Simulation summary

r2SCAN+rVV10 run on MnRhSe₂ (space group Pmm2) finished: plasma frequency ω_p = 2.57 eV, root mean square (RMS) electron velocity on the Fermi surface = 2.62 ×10⁵ m/s, ρλ = 20.8 ×10⁻¹⁶ Ω m², ħω_p,min = 1.74 eV, max. plasma freq. = 3.67 eV, ρλ along the most favorable axis = 10.8 ×10⁻¹⁶ Ω m²
r2SCAN+rVV10 with HSE06 band edges run on Hf3ZrS8 (space group R-3m), Fe on Hf's site finished: PL FWHM (300 K, electron capture, initial charge +1) = 0.30 eV
DFT-r2SCAN run on UPtGe (space group Pnma) finished: DOS at the Fermi level (SOC included) = 0.68 per eV per atom
r2SCANh run on rock-salt GeS finished: computed energy gap = 0.08 eV; vs observed: GeS (Pnma): band gap 1.59 eV (single crystal, room-temperature absorption)
r2SCAN+U run on Ba₂Mn(PO₄)₂ (space group P2₁/c), absolute temperature 300 K finished: cubic anharmonic force as a percentage of the harmonic force at classical thermal displacements = 14
DFT-r2SCAN run on CaRhIr₂B₂ (space group Cmmm) finished: EFG tensor eigenvalue V_zz for B = -0.17 ×10²¹ V/m², B quadrupolar coupling constant C_Q (absolute value) = 0.170 MHz, maximum boron nuclear quadrupole resonance (NQR) frequency = 0.085 MHz
PET-MAD-S 1.6 (machine-learned potential) run on PdRh₂S₄ (space group I4₁/amd), neutral Rh on the S site, 28-atom simulation cell, with respect to the elemental phases finished: ΔE_f = 3.32 eV
r2SCAN+U shifted to the HSE06 gap run on Ra₃CoTa₂O₉ (space group P3̄m1) finished: photon energy at which the direct absorption coefficient reaches 1 μm⁻¹ = 4.48 eV, computed offset of the absorption onset above the band gap = 0.46 eV, photon energy at which the direct absorption coefficient reaches 10 μm⁻¹ = 5.30 eV, direct contribution to the absorption coefficient at 589 nm = 0.00 per μm, theoretical maximum power conversion efficiency of a 0.5 μm thick solar cell from direct absorption = 0.0 %
r2SCAN+rVV10 run on Rb₂MnSnS₄ (space group I4̄) finished: antiferromagnetic transition temperature = 13 K, magnetic transition temperature from mean-field theory (MFT) = 24 K, Curie-Weiss temperature θ_CW = -60 K, magnon energy bandwidth = 4.3 meV, fastest spin-wave speed = 2.8 km s⁻¹, slowest magnon speed = 0.93 km s⁻¹
r2SCAN+rVV10 run on C₇H₁₃ClN₂O (space group P1̄) finished: electron effective mass m_e* (3° off the b-axis) = 2.8 mₑ
r2SCAN+rVV10 run on a-TeO₂-WO₃ (molar ratio 80:20) (remark: a learned potential made the glass; this method failed its lab check; its conductivities tend to be low) finished: thermal conductivity (Allen-Feldman, 300 K) = 0.502 W/(m·K), thermal diffusivity a (T = 300 K) = 0.241 mm²/s
DFT-r2SCAN run on Sr₂AlSn₃ (space group Cm) finished: unscreened Drude plasma energy = 3.23 eV, minimum unscreened ħω_p over polarizations = 2.78 eV, lowest volume plasmon energy E_p = 12.19 eV, absorptance averaged over the solar spectrum in the opaque limit = 43 %, T_lum (film thickness 10 nm) = 22 %, hyperbolic spectral bandwidth Δ(ħω) = 0.00 eV
DFT-r2SCAN run on Ni3S4 (space group C2/m) finished: magnetization = 0.026 T, spin polarization of the density of states at the Fermi level = 52 %
DFT-r2SCAN run on melilite-type Na₂ZnV₂O₇ finished: volumetric mass density = 3.14 g/cm³
r2SCAN+rVV10 run on La₈GeSb₅ (space group I4̄) finished: 5d-projected electron count per La site in the occupied bands = 2.2, mean energy of the filled lanthanum 5d states measured from the Fermi level = -2.05 eV, 4f-projected electron count per La site in the occupied bands = 0.1, mean energy of the filled lanthanum 4f states measured from the Fermi level = -1.68 eV, 4s-projected electron count per Ge site in the occupied bands = 1.4, mean energy of the filled germanium 4s states measured from the Fermi level = -7.80 eV
DFT-r2SCAN run on CoC₂N₄H₂ (space group Pnnm) finished: rms displacement of Co along the a axis at 298 K = 0.111 Å, rms displacement of Co along the b axis at 298 K = 0.089 Å, Co c-axis RMS displacement at 298 K = 0.117 Å, rms displacement of C along the a axis at 298 K = 0.113 Å, rms displacement of C along the b axis at 298 K = 0.097 Å, C c-axis RMS displacement at 298 K = 0.117 Å
DFT-r2SCAN run on YGaH₆ (space group Fm3̄m) finished: C44 = 11.10 GPa, VRH Poisson's ratio = 0.305, longitudinal wave speed c_L in a polycrystal = 5.555 km s⁻¹, transverse elastic wave velocity in the polycrystal = 2.942 km s⁻¹, θ_D from elastic constants = 405.0 K
DFT-HSE06 run on Cd₂GaBiO₆ (space group R3) finished: CBM effective mass = 0.18 mₑ
DFT-PBEsol run on LiLuSeS (space group P1) (remark: doubtful) finished: CBM effective mass = 0.39 mₑ
HSEsol run on cubic perovskite BaRuO3 (space group Pm-3m), at 12 GPa finished: magnetic moment = 0.40 μB/atom; vs observed: BaRuO3 (3C cubic perovskite, Pm-3m) at ambient pressure: saturation moment per atom 0.16 μB
DFT-r2SCAN run on Y3RhPt2Sn3 (space group P-62m) finished: elastic constant C11 = 190 GPa, elastic constant C12 = 66.2 GPa, elastic constant C13 = 108 GPa, elastic constant C33 = 125 GPa, elastic constant C44 = 66.8 GPa
DFT-r2SCAN run on Ba₂ScO₃Cl (space group P4/nmm) finished: frequency of the lowest Γ-point optical mode (negative values denote imaginary frequencies) = 43.19 cm⁻¹, direction-averaged optical dielectric constant = 3.764, long-wavelength index of refraction (isotropic average) = 1.940, optical anisotropy Δn (n_e − n_o) = -0.011
r2SCAN+rVV10 with HSE06 band edges run on Ge₄Te₃Se (space group R3m), Te vacancy, Δμ at the growth limit of lowest defect ΔH_f (remark: further charges may be stable) finished: formation energy (charge +2, Fermi level at VBM) = 1.53 eV, formation energy (charge 0, Fermi level at VBM) = 1.16 eV, formation energy (charge -2, Fermi level at VBM) = 1.17 eV
DFT-r2SCAN run on Sr₂NbN₃ (space group C2/c), absolute temperature 300 K finished: cutoff frequency for 50% of the phonon heat transport = 49 cm⁻¹, cutoff frequency for 90% of the phonon heat transport = 226 cm⁻¹